DFT results

HSE06 gives CsRb2KS4 (space group P31m) a theoretical Eg (direct) of 2.67 eV.
HSE06 gives NaSbF6 (space group Fm-3m) a theoretical Eg (direct) of 7.78 eV, a D_calc of 2.90 g/cm^3 and a formation energy with respect to competing phases of -210 meV atom⁻¹.
HSE06 predicts that orthorhombic PbCl2 has a theoretical Eg (direct) of 5.01 eV. Experimentally, it has a band gap of 4.86 eV (probably a direct gap, at an unstated temperature, from optical spectra, on microcrystals embedded in NaCl).
HSE06 gives Cs2Bi4OF12 (space group F-43m) a theoretical Eg (direct) of 5.63 eV.
HSE06 gives chalcopyrite CuGaS2 (space group I-42d) a theoretical Eg (direct) of 2.15 eV. As measured, CuGaS2 (I-42d) has a band gap of 2.5 eV (77 K, direct, A transition, E parallel c, wavelength derivative reflectivity).
HSE06 gives the magnesium scandium aluminum selenide Mg2ScAlSe5 (space group P3m1) a theoretical Eg (direct) of 2.72 eV.
r²SCAN+rVV10 gives UOCl3 (space group Cmcm) a theoretical Eg (direct) of 1.27 eV.
r²SCAN+U predicts that the cesium iron molybdenum oxide Cs6FeMo2O10 (space group P1) has a theoretical Eg (direct) of 1.97 eV.